{"compound": "Pt2Si", "space_group": "Fm-3m", "method": "DFT-HSE06", "density of states within about 0.2 eV of the Fermi level [states/eV per atom]": 0.466, "mean Fermi velocity [10⁵ m/s]": 6.503}
{"compound": "Ti4AlSn", "space_group": "P-6m2, no. 187", "method": "vdW-DF3-opt1", "density of states within about 0.2 eV of the Fermi level [states/eV per atom]": 1.061}
{"compound": "Ta3W3Mo", "space_group": "R3m", "system": "(11-20) surface, 11.3 Å film", "method": "DFT-HSE06", "density of states within about 0.2 eV of the Fermi level [states/eV per atom]": 0.576}
{"compound": "SrNiCuAl", "space_group": "R3m, no. 160", "method": "DFT-r2SCAN", "density of states within about 0.2 eV of the Fermi level [states/eV per atom]": 0.524, "mean Fermi velocity [10⁵ m/s]": 5.668, "Drude plasma energy (mean over directions) [eV]": 5.451, "Drude plasma energy (in the basal plane) [eV]": 6.380, "resistivity times mean free path, ρλ (mean over directions) [10⁻¹⁶ Ω m²]": 11.70, "resistivity times mean free path, ρλ (in the basal plane) [10⁻¹⁶ Ω m²]": 8.772}
{"compound": "Mo2P", "space_group": "I4/mcm, no. 140", "system": "with the lattice vectors of Mo2B", "method": "DFT-r2SCAN", "density of states within about 0.2 eV of the Fermi level [states/eV per atom]": 0.578}
{"compound": "Pd2AgSn", "space_group": "P4/mmm, no. 123", "system": "with the lattice vectors of Au2AgSn", "method": "vdW-DF3-opt2", "density of states within about 0.2 eV of the Fermi level [states/eV per atom]": 0.423}
{"compound": "Ca2Pt4AgSb3", "space_group": "P-4m2", "method": "DFT (LDA)", "remark": "doubtful", "density of states within about 0.2 eV of the Fermi level [states/eV per atom]": 0.421}
{"compound": "FeV2TeSe5", "space_group": "Cm, no. 8", "method": "r²SCAN+rVV10", "remark": "doubtful", "density of states within about 0.2 eV of the Fermi level [states/eV per atom]": 0.295, "spin polarisation near the Fermi level [%]": -41.92, "largest spin moment on one atom [μB]": 2.827}
{"compound": "PtAgCu2", "space_group": "P2/m, no. 10", "method": "vdW-DF3-opt1", "density of states within about 0.2 eV of the Fermi level [states/eV per atom]": 0.337, "mean Fermi velocity [10⁵ m/s]": 7.397}
{"compound": "TiCoNiGa", "space_group": "I-4m2, no. 119", "system": "at 4 GPa", "method": "DFT-r2SCAN", "density of states within about 0.2 eV of the Fermi level [states/eV per atom]": 0.508, "mean Fermi velocity [10⁵ m/s]": 2.107}
{"compound": "L12 CrPt3", "space_group": "Pm-3m", "method": "DFT-r2SCAN", "density of states within about 0.2 eV of the Fermi level [states/eV per atom]": 1.220, "mean Fermi velocity [10⁵ m/s]": 3.386, "spin polarisation near the Fermi level [%]": 50.63, "largest spin moment on one atom [μB]": 3.178, "experimental value": "ordered moment 2.88 μB (for Cr, polarized neutron diffraction)"}
{"compound": "TiMo8 (100) surface", "space_group": "C2/m, no. 12", "system": "6.0 Å thick film", "method": "SG4", "density of states within about 0.2 eV of the Fermi level [states/eV per atom]": 1.063}
{"compound": "VMo", "space_group": "Imma, no. 74", "method": "optPBE-vdW", "density of states within about 0.2 eV of the Fermi level [states/eV per atom]": 0.733, "mean Fermi velocity [10⁵ m/s]": 5.027, "Drude plasma energy (mean over directions) [eV]": 6.691, "resistivity times mean free path, ρλ (mean over directions) [10⁻¹⁶ Ω m²]": 6.947}
{"compound": "SrPdAgAs2", "space_group": "P4/nmm", "system": "(100) surface, 8.8 Å film", "method": "r²SCAN+D3(BJ)-ATM", "density of states within about 0.2 eV of the Fermi level [states/eV per atom]": 0.332}
{"compound": "RhRu6Pt", "space_group": "P-6m2", "method": "DFT-r2SCAN", "density of states within about 0.2 eV of the Fermi level [states/eV per atom]": 0.961, "shear modulus (Hill average) [GPa]": 165.9, "Young's modulus (Hill average) [GPa]": 425.6, "elastic constant C11 [GPa]": 569.7, "elastic constant C12 [GPa]": 198.0, "elastic constant C13 [GPa]": 190.4}
{"compound": "TaTi2SiC4", "space_group": "P3m1, no. 156", "method": "TM", "density of states within about 0.2 eV of the Fermi level [states/eV per atom]": 0.332}
{"compound": "Cs2VBr4I2", "space_group": "I4/mmm", "method": "r²SCAN-L", "remark": "doubtful: the cells may be in different spin or electronic states, so their differences needn't come from the stated change", "density of states within about 0.2 eV of the Fermi level [states/eV per atom]": 0.620}
{"compound": "LaPdAgSn2", "space_group": "P4/nmm, no. 129", "method": "BLYP", "density of states within about 0.2 eV of the Fermi level [states/eV per atom]": 0.471}
{"compound": "Ag7Al", "space_group": "P-1", "method": "DFT-HSE06", "density of states within about 0.2 eV of the Fermi level [states/eV per atom]": 0.223}
{"compound": "BaYPb", "space_group": "I4/mmm, no. 139", "method": "DFT-r2SCAN", "density of states within about 0.2 eV of the Fermi level [states/eV per atom]": 0.327}
{"compound": "YMn2Cu", "space_group": "R3m, no. 160", "method": "DFT-r2SCAN", "density of states within about 0.2 eV of the Fermi level [states/eV per atom]": 0.415, "mean Fermi velocity [10⁵ m/s]": 1.934}
{"compound": "AgTeF6 (110) surface", "space_group": "Fm-3m, no. 225", "system": "9.1 Å thick film", "method": "r²SCAN+SOC", "density of states within about 0.2 eV of the Fermi level [states/eV per atom]": 0.195}
{"compound": "Ge3SSe5", "space_group": "P3m1", "method": "DFT (LDA)", "density of states within about 0.2 eV of the Fermi level [states/eV per atom]": 0.268}
{"compound": "UAu2", "space_group": "Cmcm, no. 63", "method": "PBEsol+SOC", "density of states within about 0.2 eV of the Fermi level [states/eV per atom]": 2.381, "largest spin moment on one atom [μB]": 1.864, "largest orbital moment on one atom, in size [μB]": 2.868, "experimental value": "UAu2 (P6/mmm): ordered moment 1 μB (for U, 2 K, magnetometry and neutron diffraction)"}
{"compound": "ZrCo2As2", "space_group": "P4/nmm", "system": "(100) surface, 7.9 Å film", "method": "MS0", "density of states within about 0.2 eV of the Fermi level [states/eV per atom]": 0.342, "spin polarisation near the Fermi level [%]": 7.03, "largest spin moment on one atom [μB]": 1.370}
{"compound": "WRhNiAg", "space_group": "P4mm, no. 99", "method": "optPBE-vdW", "density of states within about 0.2 eV of the Fermi level [states/eV per atom]": 1.244, "mean Fermi velocity [10⁵ m/s]": 2.682}
{"compound": "CaCoSb2", "space_group": "P4/nmm, no. 129", "method": "DFT-PBEsol", "density of states within about 0.2 eV of the Fermi level [states/eV per atom]": 0.498, "spin polarisation near the Fermi level [%]": 19.05, "largest spin moment on one atom [μB]": 0.574}
{"compound": "Cr2Ir", "space_group": "Cmcm, no. 63", "system": "-1.5% equibiaxial strain in (001)", "method": "mBEEF", "remark": "doubtful: the average over energy may be far from the value at the Fermi level itself, and can even change the other way", "density of states within about 0.2 eV of the Fermi level [states/eV per atom]": 1.152}
{"compound": "V6Ga2C", "space_group": "P4/mmm, no. 123", "method": "DFT-PBEsol", "density of states within about 0.2 eV of the Fermi level [states/eV per atom]": 0.714, "shear modulus (Hill average) [GPa]": 86.31, "Young's modulus (Hill average) [GPa]": 226.4, "elastic constant C11 [GPa]": 323.5, "elastic constant C12 [GPa]": 138.9, "elastic constant C13 [GPa]": 145.7}
{"compound": "Rh5Mn", "space_group": "P-3m1, no. 164", "method": "rVV10", "density of states within about 0.2 eV of the Fermi level [states/eV per atom]": 1.436, "spin polarisation near the Fermi level [%]": 2.20, "largest spin moment on one atom [μB]": 1.814}
{"compound": "CuAuSn", "space_group": "I4/mmm, no. 139", "system": "+2% equibiaxial strain in (001)", "method": "DFT-HSE06", "density of states within about 0.2 eV of the Fermi level [states/eV per atom]": 0.259, "mean in-plane stress, positive in tension [GPa]": 2.832}
{"compound": "TiPdNiAl", "space_group": "P-6m2, no. 187", "system": "biaxially strained by +2% in the (10-10) plane, cell otherwise fixed", "method": "vdW-DF2", "density of states within about 0.2 eV of the Fermi level [states/eV per atom]": 0.822}